DFT results

PBEsol+DMFT run on rhombohedral palladium tin fluoride PdSnF6 [R-3, rhombohedral] finished: largest long-lived d-shell local moment in the paramagnetic state = 1.848 μB, maximum instantaneous local moment of a d shell = 1.887 μB
r2SCAN meta-GGA run on tetragonal intermetallic MnRhAl2 [P4/mmm, tetragonal] finished: nearest-neighbour bond length d(Rh–Al) = 2.56 Å, nearest-neighbour bond length d(Mn–Al) = 2.64 Å
r2SCAN meta-GGA run on Ta4W3Ru [Pmmm], 99Ru Mössbauer spectrum finished: isomeric shift of ruthenium referred to Ru metal = 0.00 mm/s, Ru Mössbauer quadrupole coupling constant e²qQ = 0.60 mm/s, principal EFG component Vzz at the Ru site = 7.69 ×10²¹ V/m², EFG asymmetry parameter η at the Ru site = 0.17
r2SCAN meta-GGA run on triclinic Ag3(AsF6)F6 [P-1, triclinic] finished: hole effective mass at 7° from the a axis = 2.6 m0, mh* (15° from c) = 6.0 m0, mh* (9° from b*) = 9.2 m0
r2SCAN+SOC run on monoclinic zinc metaborate [C2/c, monoclinic] finished: spin-splitting energy ΔE (VB) = 0.00 meV, spin-splitting parameter α of the valence band = 0.00 eV Å, conduction band spin-splitting energy = 0.00 meV, spin-splitting strength α in the conduction band = 0.00 eV Å
DFT-LDA run on HfZrW2Ge2 [I4mm] finished: density of states within about 0.2 eV of the Fermi energy = 0.484 states/eV per atom
r2SCAN+rVV10 run on NiSi2(111) deposited on SrZnO2(001) (remark: this method failed a lab check: work of separation) finished: ideal work of separation = 1.78 J/m2
GGA-PBEsol run on rhombohedral La2Ge2Te [R-3m, rhombohedral] finished: bulk resistivity × MFP, c direction = 73.54 10⁻¹⁶ Ω m²
r2SCAN meta-GGA run on tetragonal Ag4SiP8 [I4_1/a, tetragonal] finished: shear modulus of elasticity = 40.1 GPa, Young's modulus = 103 GPa, Poisson's ratio ν = 0.29, density = 4.77 g/cm³, hydrostatic bulk modulus = 79.9 GPa, universal anisotropic index = 0.44
r2SCAN+rVV10 run on Tl2Au2P2Se6 [C2/m] finished: elastic modulus c44 = 2.5 GPa, elastic modulus c55 = 13.2 GPa, elastic modulus c66 = 11.6 GPa, elastic modulus c15 = 0.0 GPa, elastic modulus c25 = 2.7 GPa, elastic modulus c35 = -21.8 GPa
r2SCAN meta-GGA run on tetragonal lithium germanide LiGe [I4_1/a, tetragonal] finished: theoretical bandgap energy = 0.00 eV
r2SCAN meta-GGA run on orthorhombic scandium nickel silicide Sc2Ni3Si5 [Ibam, orthorhombic] finished: average Sc Bader charge = 1.59 e, average Ni Bader charge = -1.00 e, average Si Bader charge = -0.03 e
r2SCAN+SOC run on rhombohedral silver indium selenide [R3m, rhombohedral], free holes (remark: The undoped crystal's own electrons and holes change the coefficient by 10 μV/K or more up to 10²⁰ per cm³ at 300 K, up to 10²¹ at 600 K and up to 10²¹ at 900 K, and the second set's often at heavier doping and lower temperature too. Those values, of which some even have their sign reversed, hang on the overlap, and on giving electrons and holes the same relaxation time. r2SCAN can close a real gap. HSE06 gives these bands no gap) finished: Seebeck coefficient (1e+18 cm⁻³ doping, 300 K) = -32 μV K⁻¹, Seebeck coefficient (1e+19 cm⁻³ doping, 300 K) = -31 μV K⁻¹, Seebeck coefficient (1e+20 cm⁻³ doping, 300 K) = -21 μV K⁻¹, Seebeck coefficient (1e+21 cm⁻³ doping, 300 K) = 41 μV K⁻¹
r2SCAN meta-GGA run on trigonal intermetallic Sc3Pt2Zn [P-3m1, trigonal] finished: spectral width of the indefinite-permittivity range = 0.00 eV, average imaginary part of the interband relative permittivity (800–2500 nm) = 34
r2SCAN with HSE06 band edges run on monoclinic BiCdS2Br [C2/m, monoclinic], Fe(Cd), site 2a at 0 0 0 finished: no. of unpaired e⁻ (charge +4) = 4, no. of unpaired e⁻ (charge +1) = 5, no. of unpaired e⁻ (charge 0) = 4, no. of unpaired e⁻ (charge -1) = 3
GGA-PBEsol run on rhombohedral yttrium tin nitride YSnN2 [R-3m, rhombohedral] finished: elastic tensor component C13 = 94.89 GPa, elastic tensor component C33 = 272.4 GPa, elastic tensor component C44 = 54.07 GPa, VRH Poisson's ratio = 0.289, isotropic aggregate VP = 5.806 km/s, transverse acoustic velocity vT in polycrystalline form = 3.160 km/s
HSE06 hybrid DFT run on tetragonal LaZnGeF [P4/nmm, tetragonal] finished: theoretical bandgap energy = 0.00 eV
r2SCAN+rVV10 run on trigonal intermetallic Ba6Pt2Au [P-31m, trigonal] finished: real part of the dielectric constant at a wavelength of 633 nm = -5.2, imaginary permittivity ε″ at 633 nm = 8.1
r2SCAN+rVV10 run on Eu4Sb2O [I4/mmm] finished: solar absorptivity of the opaque material = 68 %, luminous transmittance of a 10 nm thick film = 54 %, spectral width of the indefinite-permittivity range = 0.00 eV, average imaginary part of the interband relative permittivity (800–2500 nm) = 11
HSE06 hybrid DFT run on triclinic lithium cerium molybdenum fluoride Li2CeMoF8 [P-1, triclinic] finished: largest magnitude of the magnetisation integrated over one Mo-centred atomic sphere = 1.75 μB, largest magnitude of the magnetisation integrated over one Ce-centred atomic sphere = 0.94 μB
r2SCAN meta-GGA run on cubic vanadium cobalt antimonide VCoSb [F-43m, cubic] finished: saturation magnetic polarisation Js = 0.24 T, electron spin polarisation at εF = 100 % [observed: saturation moment per atom = 0.06 μB (C1b, annealed at 850 C, weak itinerant ferromagnet, static magnetization)]
HSE06 hybrid DFT run on zinc-blende GaAs [F-43m], Si on Ga's site next to interstitial H finished: E_bind for Si(Ga)⁺ + H(i)⁺ -> (Si(Ga)–H(i))²⁺ (energy released on pairing) = -0.28 eV, E_bind for Si(Ga)⁺ + H(i)⁻ -> (Si(Ga)–H(i))⁰ (energy released on pairing) = 1.05 eV
r2SCAN+U run on monoclinic lithium iron oxide Li3Fe2O6 [C2/m, monoclinic] finished: cell volume per atom = 9.1 Å^3/atom
r2SCAN meta-GGA run on tetragonal iron trialuminide [P4_2/mnm, tetragonal], (112) face, no spin (remark: may be polar) finished: E_surf = 1.98 J/m2
r2SCAN meta-GGA run on Mg4Pt5Cu [P4/mmm] finished: platinum 5d occupation number per atom = 9.4, centre of gravity of the occupied Pt 5d states with respect to the Fermi energy = -3.17 eV, copper 3d occupation number per atom = 9.7, centre of gravity of the occupied Cu 3d states with respect to the Fermi energy = -2.24 eV
r2SCAN shifted to the HSE06 gap run on AgFe2S3 [P21/c] finished: refractive index in the long-wavelength limit = 2.80, ε_inf = 7.87, refractive index at 589 nm = 3.29, long-wavelength birefringence = 0.167, optical birefringence at 589 nm = 0.253, direct absorption onset at α = 1 μm⁻¹ = 2.35 eV
r2SCAN meta-GGA run on FeRh4ZnAl2 [P4/mmm] finished: Fe 3d partial density of states at the Fermi level per eV per Fe atom = 0.21, Rh 4d partial density of states at the Fermi level per eV per Rh atom = 0.15, Zn 3d partial density of states at the Fermi level per eV per Zn atom = 0.010, Al 3p partial density of states at the Fermi level per eV per Al atom = 0.097
r2SCAN+rVV10 run on C14H17FO4 [P-1] finished: carbon 2p occupation number per atom = 2.7, centre of gravity of the occupied C 2p states with respect to the top of the valence band = -4.89 eV, hydrogen 1s occupation number per atom = 0.7, centre of gravity of the occupied H 1s states with respect to the top of the valence band = -5.35 eV, oxygen 2p occupation number per atom = 4.6, centre of gravity of the occupied O 2p states with respect to the top of the valence band = -4.70 eV
r2SCAN meta-GGA run on tetragonal intermetallic Hf3MnIr2 [P4/mmm, tetragonal] finished: cell volume per atom = 16.8 Å^3/atom
r2SCAN meta-GGA run on Sr3MgRu2O9 [P21/c] finished: convex hull distance ΔE_hull = 0.0 meV per atom, cohesive energy of the solid = 5.36 eV/atom, density = 5.76 g/cm³
r2SCAN+SOC run on triclinic strontium palladium titanium oxide Sr4PdTi3O12 [P-1, triclinic], free holes (remark: The undoped crystal's own electrons and holes change the coefficient by 10 μV/K or more up to 10¹⁹ per cm³ at 900 K, and the second set's often at heavier doping and lower temperature too. Those values hang on the gap, and on giving electrons and holes the same relaxation time. r2SCAN usually makes a gap too narrow) finished: Seebeck coefficient (1e+18 cm⁻³ doping, 300 K) = 753 μV K⁻¹, Seebeck coefficient (1e+19 cm⁻³ doping, 300 K) = 555 μV K⁻¹, Seebeck coefficient (1e+20 cm⁻³ doping, 300 K) = 355 μV K⁻¹, Seebeck coefficient (1e+21 cm⁻³ doping, 300 K) = 152 μV K⁻¹
r2SCAN meta-GGA run on Pb2O3 [P21/c] finished: cell volume per atom = 15.7 Å^3/atom [observed: volume = 15.28 Å³/atom (diffraction)]